## NaTaO3 (cubic perovskite, Pm-3m, 5 atoms per cell, 893 K, powder neutron diffraction)
Measured results
cell volume V: 60.76 Å³, or 12.15 Å³ per atom

## Si3N4 (β, P63/m, Z = 2, ceramic, sintered with BeO and MgO additions, X-ray diffraction)
Measured results
cell volume V: 145.9 Å³, or 10.42 Å³ per atom

## Dy2S3 (Pnma, Z = 4, 295 K, powder X-ray diffraction)
Measured results
cell volume V: 427.5 Å³, or 21.38 Å³ per atom

## NiFe2O4 (inverse spinel, Fd-3m, Z = 8)
Measured results
cell volume V: 578 Å³, or 10.32 Å³ per atom

## Pt3Hf (DO24, P63/mmc, Z = 4)
Measured results
cell volume V: 253.3 Å³, or 15.83 Å³ per atom

## Cs2SnBr6 (J1_1 (K2PtCl6 type), Fm-3m, 36 atoms per cell, diffraction)
Measured results
cell volume V: 1256 Å³, or 34.89 Å³ per atom

## H4C2N2O (Pca21, 72 atoms per cell, 173 K, diffraction)
Measured results
cell volume V: 613.2 Å³, or 8.52 Å³ per atom

## PuAs (Fm-3m, 8 atoms per cell, quoted from Gorum)
Measured results
cell volume V: 200.7 Å³, or 25.09 Å³ per atom

## LiClO4(H2O)3 (LiClO4.3H2O type, P63mc, 30 atoms per cell)
Measured results
cell volume V: 279 Å³, or 9.30 Å³ per atom

## Mn2AlB2 (Cmmm, Z = 2, single crystal, 296 K, single-crystal X-ray diffraction)
Measured results
cell volume V: 93.71 Å³, or 9.37 Å³ per atom

## NdMn2Si2 (I4/mmm, Z = 2, diffraction)
Measured results
cell volume V: 169.9 Å³, or 16.99 Å³ per atom

## LaTeCl (P4/nmm, 6 atoms per cell, X-ray diffraction)
Measured results
cell volume V: 168.8 Å³, or 28.14 Å³ per atom